DFT results

Task: estimate the r2SCAN+rVV10 with HSE06 band edges result for the Au(111)/CaWO$_{4}$(112) interface (remark: this method failed a lab check: a barrier's change between two metals on one substrate).
Answer: electron Schottky barrier 2.05 eV and hole Schottky barrier 3.53 eV

Q: What does r2SCAN+rVV10 give for Cu3SnO5 (P1)?
A: The maximum on-site magnetic moment is 0.60 μB, the saturation magnetization is 0.00 T and the energy of the lowest non-ferromagnetic order relative to the ferromagnetic state is -61 meV per magnetic atom.

Task: estimate the DFT-HSE06 result for C$_{19}$H$_{16}$N$_{2}$OS (P1, triclinic).
Answer: theoretical minimum vertical gap between the valence and conduction bands 2.91 eV and theoretical band gap with SOC 2.82 eV

Q: What does r2SCAN+rVV10 give for a neutral iron vacancy in CaFe$_{4}$Al$_{8}$ (I4/mmm, tetragonal) (26-atom cell)?
A: The DOS near E$_{F}$ (about ±0.4 eV) is 0.469 states/eV per atom, the spin polarisation of the electronic states near the Fermi level is -33.58 %, the net spin magnetization integrated over the cell is 13.88 μB and the max. atomic spin moment m$_{s}$ is 2.299 μB.

Task: estimate the r2SCAN+rVV10 result for MgI$_{2}$(0001) deposited on rhombohedral MoS$_{2}$(0001).
Answer: interfacial work of separation 0.226 J/m², closest atomic contact across the interface 3.71 Å and dipole-induced potential shift at the interface -0.135 eV

Experimentally, Tl2CdSnSe4 (I-42m) has a density of 7.144 g/cm³ (α, tetragonal, calculated from X-ray lattice parameters).
Task: estimate the r2SCAN+rVV10 result for Tl$_{2}$CdSnSe$_{4}$ (I-42m, tetragonal).
Answer: convex hull distance ΔE$_{hull}$ 0.0 meV atom⁻¹, energy of cohesion 3.10 eV per atom, ρ$_{calc}$ 7.12 g/cm3 and formation energy with SOC -0.523 eV per atom

Task: estimate the r2SCAN and r2SCAN+rVV10 result for BaBi$_{2}$F$_{12}$ (P1, triclinic).
Answer: largest linear electro-optic coefficient 7.00 pm/V, largest EO figure of merit n³r 25.9 pm/V and largest n³r divided by the dielectric constant along the field 3.08 pm/V

Q: What does r2SCAN+U give for Bi12NiO20 (C2)?
A: The volume per atom is 16.0 A^3/atom.

Task: estimate the r2SCAN+rVV10 result for RbLiAgBr3 (P21/m).
Answer: valence-band separation E$_{v1}$ − E$_{v2}$ 0.01 eV

Q: What does PET-MAD-S 1.6 (machine-learned potential) give for Mg$_{2}$Ge$_{2}$P$_{3}$As (Amm2, orthorhombic) (P1 order with 50% unlike pairs)?
A: The K$_{0}$ is 56 GPa.

Q: What does DFT-r2SCAN give for HfNiBC (P4/nmm, tetragonal)?
A: The Hf 5d orbital occupancy per atom is 2.8, the hafnium 5d band centre (filled states only, Fermi level at zero) is -4.43 eV, the Ni 3d orbital occupancy per atom is 8.7, the nickel 3d band centre (filled states only, Fermi level at zero) is -2.78 eV, the B 2p orbital occupancy per atom is 2.7 and the boron 2p band centre (filled states only, Fermi level at zero) is -5.28 eV.

Q: What does PET-OMAD-S+D3(BJ) (machine-learned potential) give for AuIrS$_{2}$ (R-3m, rhombohedral) (-2% uniaxial strain along [0001])?
A: The volume per atom is 18.2 A^3/atom.

Q: What does r2SCAN+rVV10 give for Th$_{4}$GeAsTe$_{2}$ (P2/m, monoclinic)?
A: The plasma frequency is 3.54 eV, the r.m.s. Fermi speed is 4.46 ×10⁵ m/s, the ρλ is 18.8 ×10⁻¹⁶ Ω m², the minimum plasma frequency is 2.92 eV, the max. plasma freq. is 3.86 eV and the electrical resistivity times electron mean free path (ρ·λ) for transport along the best axis is 17.0 ×10⁻¹⁶ Ω m².

Task: estimate the DFT-r2SCAN result for AuIrSe$_{4}$ (P2/m, monoclinic).
Answer: valence-band separation E$_{v1}$ − E$_{v2}$ 0.63 eV

Task: estimate the r2SCAN+rVV10 result for Sr2GaN (Pnma).
Answer: magnitude of the N quadrupole coupling constant 1.08 MHz and position of the highest-frequency peak in the nitrogen NQR spectrum 0.892 MHz

Q: What does DFT-r2SCAN give for Y$_{2}$CoNiSi$_{4}$ (Amm2, orthorhombic)?
A: The ε″ (interband, 3 eV) is 13 and the ε″ (interband, 5 eV) is 9.8.

Task: estimate the r2SCAN+U result for Fe$_{2}$TiO$_{5}$ (ferric titanate) (C2/c, monoclinic).
Answer: stiffness matrix element C$_{44}$ 97.1 GPa, stiffness matrix element C$_{55}$ 91.7 GPa, stiffness matrix element C$_{66}$ 86.0 GPa, stiffness matrix element C$_{15}$ 32.2 GPa, stiffness matrix element C$_{25}$ 14.7 GPa and stiffness matrix element C$_{35}$ -11.5 GPa

Q: What does DFT-r2SCAN give for LaPtAgAl$_{2}$ (P4/nmm, tetragonal)?
A: The Ag 4d orbital occupancy per atom is 9.7, the silver 4d band centre (filled states only, Fermi level at zero) is -5.26 eV, the Al 3p orbital occupancy per atom is 2.2 and the aluminum 3p band centre (filled states only, Fermi level at zero) is -2.69 eV.

When LaTl3 (Pm-3m) is measured, the superconducting temperature is 1.63 K (AuCu3 type).
Q: What does PBEsol + spin-orbit coupling give for L12 LaTl3 (Pm-3m)?
A: The electron–phonon coupling constant λ is 0.67, the Σλ_ν/λ for the three lowest phonon branches (ν = 1–3) is 29 %, the superconducting critical temperature T$_{c}$ is 1.9 K, the anisotropic superconducting transition temperature is 1.9 K, the McMillan superconducting critical temperature is 2.0 K and the Tc (Allen-Dynes) is 2.1 K.

When unstrained Bi2Se2Te (alloy, R-3m) is measured, the band gap is 0.25 eV (ARPES at 10-80 K).
Q: What does TASK give for tetradymite-type Bi$_{2}$Se$_{2}$Te (+3.6% shear strain between [1-100] and [11-20])?
A: The theoretical direct gap E$_{g}$,dir is 1.399 eV.

Q: What does r2SCAN+U give for Ni$_{2}$CrSnO$_{6}$ (R3, rhombohedral)?
A: The d ln M/d ln V is 0.27 and the bulk modulus is 206 GPa.

Q: What does r2SCAN+rVV10 give for BaSrSeS (R3m, rhombohedral)?
A: The Ba 5p orbital occupancy per atom is 6.0, the mean energy of the filled barium 5p states measured from the valence band edge is -11.81 eV, the Se 4p orbital occupancy per atom is 5.5, the mean energy of the filled selenium 4p states measured from the valence band edge is -0.86 eV, the S 3p orbital occupancy per atom is 5.5 and the mean energy of the filled sulfur 3p states measured from the valence band edge is -1.15 eV.

Task: estimate the r2SCAN+rVV10 shifted to the HSE06 gap result for C$_{9}$H$_{10}$N$_{2}$O (P-1, triclinic).
Answer: direct optical absorption onset E$_{onset}$ at 1 μm⁻¹ 3.87 eV, theoretical optical absorption onset relative to E$_{g}$ 0.06 eV, direct optical absorption onset E$_{onset}$ at 10 μm⁻¹ 3.88 eV, coefficient of direct absorption for 589 nm light 0.00 per μm and ideal solar cell efficiency for a 0.5 μm thick absorber with direct absorption only 0.1 %

Task: estimate the r2SCAN+rVV10 result for Bi$_{2}$AlO$_{5}$ (Cc, monoclinic).
Answer: ρ$_{calc}$ 8.51 g/cm3, energy above the lowest-energy combination of other phases 75 meV atom⁻¹ and energy of cohesion 4.74 eV per atom